Simulation summary

CoNiAgCu in Pmm2, orthorhombic, -1% [001] uniaxial strain / DFT (PBEsol) / unit-cell edge length a 2.583 Å / b-axis lattice constant 4.299 Å / lattice constant c 4.415 Å / theoretical density 9.790 g/cm^3 / mean nearest-neighbour distance 2.504 Å / minimum distance from Cu to its nearest neighbors 2.555 Å
CuInAl4O8 in F-43m / DFT (r2SCAN) / unit-cell edge length a 8.219 Å
ZnSe in P3m1, trigonal / DFT (r2SCAN) / unit-cell edge length a 4.003 Å / lattice constant c 26.22 Å / theoretical density 5.270 g/cm^3 / mean nearest-neighbour distance 2.453 Å / minimum distance from Se to its nearest neighbors 2.452 Å / longest Se–X distance (X = first-shell neighbor) 2.459 Å [experiment: ZnSe (cubic, F-43m): density 5.264 g/cm³ (single crystal, 300 K)]
defect chalcopyrite CdIn<sub>2</sub>Te<sub>4</sub> / RPBE / unit-cell edge length a 6.567 Å / lattice constant c 12.929 Å [experiment: a = 6.205, c = 12.4 Å (thiogallate)]
C<sub>2</sub>BiO<sub>3</sub> in C2/m, monoclinic / r2SCAN+rVV10 / unit-cell edge length a 9.606 Å / b-axis lattice constant 7.897 Å / lattice constant c 4.302 Å / theoretical density 5.745 g/cm^3 / mean nearest-neighbour distance 1.545 Å / angle β between the conventional lattice vectors a and c 95.46 degrees
BaSrAu2Si2 in P-6m2 / DFT (r2SCAN) / unit-cell edge length a 4.309 Å / lattice constant c 38.48 Å / theoretical density 7.246 g/cm^3 / mean nearest-neighbour distance 2.811 Å
IrCoNiAl<sub>3</sub> in P3m1, trigonal, silver incorporated on the nickel sublattice, sublattice concentration 1/6 / DFT (PBEsol) / unit-cell edge length a 4.129 Å / lattice constant c 5.069 Å / average bond length at the dopant site (14 nearest neighbors) 2.746 Å / atomic volume change ΔΩ/Ω<sub>0</sub> 1.726 %
Rb5Li6B11O22 in C2 / revPBE+D3 / unit-cell edge length a 11.715 Å / b-axis lattice constant 7.120 Å / lattice constant c 13.868 Å / interaxial angle β 107.00 degrees
MgLaIrGe<sub>2</sub> in I-4m2, tetragonal / DFT (r2SCAN) / unit-cell edge length a 4.202 Å / lattice constant c 11.14 Å / theoretical density 8.454 g/cm^3 / mean nearest-neighbour distance 2.710 Å / minimum interatomic distance 2.576 Å
Sr<sub>2</sub>TiOsO<sub>6</sub> in Fm-3m, cubic / DFT (r2SCAN) / unit-cell edge length a 7.843 Å / theoretical density 7.013 g/cm^3 / mean nearest-neighbour distance 2.117 Å
Y3Pd2Zn4 in C2/m / DFT (r2SCAN) / unit-cell edge length a 10.58 Å / b-axis lattice constant 4.391 Å / lattice constant c 8.410 Å / theoretical density 6.877 g/cm^3 / mean nearest-neighbour distance 2.690 Å / angle β between the conventional lattice vectors a and c 113.7 degrees
Ba<sub>3</sub>Tb<sub>2</sub>O<sub>5</sub>Cl<sub>2</sub> in I4/mmm, tetragonal, +1.2% (110) biaxial strain / DFT (PBEsol) / unit-cell edge length a 4.413 Å / lattice constant c 24.99 Å / theoretical density 6.011 g/cm^3 / mean nearest-neighbour distance 2.487 Å / minimum distance from Tb to its nearest neighbors 2.146 Å / longest Tb–X distance (X = first-shell neighbor) 2.226 Å [experiment: unstrained Ba3Tb2O5Cl2 (I4/mmm): a = 4.432, c = 24.765 Å (single crystal, 200 K, single-crystal X-ray diffraction)]
ordered Ta<sub>0.25</sub>Nb<sub>0.75</sub>Mo in Pmmm, orthorhombic, +1.6% [010] uniaxial strain / DFT (r2SCAN) / unit-cell edge length a 3.209 Å / b-axis lattice constant 4.623 Å / lattice constant c 9.025 Å / theoretical density 10.46 g/cm^3 / mean nearest-neighbour distance 2.766 Å / minimum distance from Mo to its nearest neighbors 2.763 Å
Ti<sub>2</sub>PdSi<sub>2</sub> in P4/mbm, tetragonal / DFT (r2SCAN) / unit-cell edge length a 6.239 Å / lattice constant c 3.780 Å / theoretical density 5.831 g/cm^3 / mean nearest-neighbour distance 2.450 Å / minimum interatomic distance 2.322 Å
PtPd<sub>3</sub>Fe<sub>4</sub> in I4/mmm, tetragonal, spin-restricted / DFT (PBEsol) / unit-cell edge length a 3.689 Å / lattice constant c 14.51 Å / theoretical density 12.40 g/cm^3 / mean nearest-neighbour distance 2.579 Å
post-perovskite Fe2O3 in Cmcm, -2.4% biaxial strain in the (010) plane / DFT (r2SCAN) / unit-cell edge length a 2.765 Å / b-axis lattice constant 9.537 Å / lattice constant c 7.034 Å / theoretical density 5.718 g/cm^3 / mean nearest-neighbour distance 2.000 Å / minimum distance from O to its nearest neighbors 1.990 Å [experiment: unstrained Fe2O3 (hematite, R-3c): density 5.26 g/cm³ (specific gravity)]
Co<sub>2</sub>PtNi in Amm2, orthorhombic, -1.5% (100) biaxial strain / DFT (PBEsol) / unit-cell edge length a 4.141 Å / b-axis lattice constant 5.070 Å / lattice constant c 8.725 Å / theoretical density 13.48 g/cm^3 / mean nearest-neighbour distance 2.457 Å / minimum distance from Ni to its nearest neighbors 2.453 Å
Sn<sub>2</sub>Ge<sub>2</sub>Si<sub>3</sub> in P1, triclinic / DFT (PBEsol) / unit-cell edge length a 4.105 Å / b-axis lattice constant 7.104 Å / lattice constant c 12.35 Å
1T-PtS<sub>2</sub> in P-3m1, trigonal, iron incorporated on the platinum sublattice, 16.7% Fe substitution / r2SCAN+rVV10 / unit-cell edge length a 3.531 Å / lattice constant c 5.013 Å / average bond length at the dopant site (6 nearest neighbors) 2.304 Å / atomic volume change ΔΩ/Ω<sub>0</sub> -3.362 %
Fe2P2O7 in C2/m, +0.5% uniaxial strain along [010] / hybrid DFT (HSE06) / unit-cell edge length a 6.518 Å / b-axis lattice constant 8.022 Å / lattice constant c 4.721 Å / theoretical density 3.913 g/cm^3 / mean nearest-neighbour distance 1.614 Å / minimum distance from O to its nearest neighbors 1.516 Å
7M weberite Ca<sub>2</sub>Ta<sub>2</sub>O<sub>7</sub> / B3LYP / unit-cell edge length a 12.817 Å / b-axis lattice constant 7.445 Å / lattice constant c 42.906 Å / interaxial angle β 95.72 degrees
Pt<sub>4</sub>GaSn in P4/mmm, tetragonal, cadmium incorporated on the gallium sublattice, sublattice concentration 1/4 / DFT (r2SCAN) / unit-cell edge length a 3.935 Å / lattice constant c 7.106 Å / average bond length at the dopant site (8 nearest neighbors) 2.681 Å / atomic volume change ΔΩ/Ω<sub>0</sub> 2.136 %
Fe<sub>3</sub>CoPdNi in P3m1, trigonal / DFT (PBEsol) / unit-cell edge length a 4.024 Å / lattice constant c 4.997 Å / theoretical density 9.280 g/cm^3 / mean nearest-neighbour distance 2.403 Å
TiCu2Al in P4/mmm / DFT (r2SCAN) / unit-cell edge length a 4.013 Å / lattice constant c 3.392 Å / theoretical density 6.137 g/cm^3 / mean nearest-neighbour distance 2.627 Å